First-principles data

According to r2SCAN+rVV10, WTe2 in P-6m2 has a vibrational entropy (50 K) of 14.4 J/(mol K), a vibrational entropy (100 K) of 41.4 J/(mol K), a vibrational entropy (200 K) of 83.7 J/(mol K), a vibrational entropy (298 K) of 111.6 J/(mol K), a vibrational entropy (600 K) of 162.6 J/(mol K) and a vibrational entropy (1000 K) of 200.4 J/(mol K). When WTe2 (Pmn21) is measured, the standard entropy is 132.7 J/(mol K) (298.15 K, adiabatic calorimetry).

At the r2SCAN level, Sr2Au4Zn3Si in P-4m2 shows an energy above hull of 27 meV/atom, a cohesive energy of 3.18 eV/atom, a states at Fermi level of 0.31 per eV per atom, an unenhanced Sommerfeld coefficient of 7.3 mJ/(mol K²), a density of 9.44 g/cm³ and a formation energy with spin-orbit coupling of -0.557 eV/atom.